DFT results

Compound & Symmetry & System & Method & Remark & Static dielectric constant ε$_0$ & experiment \\
\hline
Ca3MgO4 & Cmmm & +0.8% uniaxial strain along [001] & r²SCAN & - & 18 & Ca3MgO4 (alloy, Fm-3m): static permittivity = 10 (film, 15 nm, capacitance-voltage) \\
Mg3Ga2O6 & R3m & -0.8% biaxial strain in the (0001) plane & r²SCAN & - & 10 & - \\
Ba$_2$GeP$_2$ & P2$_1$/c & - & r2SCAN and r2SCAN+rVV10 & - & 17 & - \\
hafnium disulfide & Pbca & - & GGA-PBEsol & doubtful & 25 & HfS2 (CdI2 type, P-3m1): static permittivity = 23.1 (in the basal plane, 298 K, infrared reflectance) \\
BaTi5O11 & P21/c & - & r2SCANh & - & 46 & static permittivity = 42 (monoclinic, ceramic, microwave frequency) \\
potassium uranate & I4/mmm & - & r2SCAN+D3(BJ) & - & 12 & - \\
AgInSiS$_4$ & I$\bar{4}$ & - & r²SCAN & - & 9 & - \\
Cs$_2$PbF$_6$ & P$\bar{3}$m1 & external pressure of 6 GPa & r²SCAN & - & 6 & - \\
Mg4CdSe5 & R3m & - & GGA-PBEsol & - & 8 & - \\
Sr$_4$SnS$_5$ & I4 & - & r2SCAN and r2SCAN+rVV10 & - & 20 & - \\
Lu$_2$SSeH$_2$ & P$\bar{3}$m1 & - & GGA-PBEsol & - & 16 & - \\
CaMg$_5$As$_4$ & P$\bar{3}$m1 & - & GGA-PBEsol & doubtful & 19 & - \\
Ba$_2$SrH$_3$O$_3$Br$_3$ & R3 & uniaxial strain ∥ [11$\bar{2}$0]: +2%, transverse dimensions constant & r²SCAN & - & 9 & - \\
CsClF6 & R-3 & +0.8% biaxial strain in the (0001) plane & r²SCAN & - & 9 & - \\
Sn$_3$GeS$_4$ & R3 & - & r2SCANh & - & 17 & - \\
Mg$_4$ZnS$_4$Te & I$\bar{4}$ & - & r²SCAN & - & 7 & - \\